* Mg3Zn (space group P6_3/mmc): DFT (r2SCAN) e-ph-limited resistivity at 300 K, minimised over current direction 7.00 μΩ·cm
* hexagonal WC: DFT-PBEsol e-ph-limited resistivity at 300 K, minimised over current direction 10.95 μΩ·cm, resistivity anisotropy ρ_max/ρ_min 1.02, 300 K nanowire resistivity for a square cross section 8 nm on a side 32.9 μΩ·cm
* ZrNbB4 (space group P6/mmm): DFT-PBEsol e-ph-limited resistivity at 300 K, minimised over current direction 5.47 μΩ·cm, resistivity anisotropy ρ_max/ρ_min 1.26, 300 K nanowire resistivity for a square cross section 8 nm on a side 15.8 μΩ·cm
* Nb5Mo2Re (space group P4/mmm): DFT-PBEsol e-ph-limited resistivity at 300 K, minimised over current direction 6.25 μΩ·cm, resistivity anisotropy ρ_max/ρ_min 1.86, 300 K nanowire resistivity for a square cross section 8 nm on a side 14.7 μΩ·cm
* Hf2InB2 (space group P63/mmc): DFT-PBEsol e-ph-limited resistivity at 300 K, minimised over current direction 11.57 μΩ·cm, resistivity anisotropy ρ_max/ρ_min 4.21, phonon-limited electrical resistivity at 77 K from the Ziman formula 2.36 μΩ·cm, phonon-limited temperature coefficient of resistivity α (300 K) 0.379 % per K, Drude relaxation time at 300 K 19.6 fs, ħω_p (PBEsol) 4.01 eV
* NiPtAl2 (space group Fm-3m): DFT-PBEsol e-ph-limited resistivity at 300 K, minimised over current direction 10.34 μΩ·cm, resistivity anisotropy ρ_max/ρ_min 1.00, phonon-limited electrical resistivity at 77 K from the Ziman formula 2.09 μΩ·cm, phonon-limited temperature coefficient of resistivity α (300 K) 0.35 % per K, Drude relaxation time at 300 K 8.9 fs, ħω_p (PBEsol) 7.29 eV
* NaCaCu2As2 (space group P-3m1): DFT (r2SCAN) e-ph-limited resistivity at 300 K, minimised over current direction 8.89 μΩ·cm
* cubic ReO3 (space group Pm-3m): DFT-PBEsol e-ph-limited resistivity at 300 K, minimised over current direction 5.23 μΩ·cm, resistivity anisotropy ρ_max/ρ_min 1.00, phonon-limited electrical resistivity at 77 K from the Ziman formula 0.29 μΩ·cm, phonon-limited temperature coefficient of resistivity α (300 K) 0.555 % per K, Drude relaxation time at 300 K 27.5 fs, ħω_p (PBEsol) 5.83 eV [experiment: plasma energy 5.5 eV]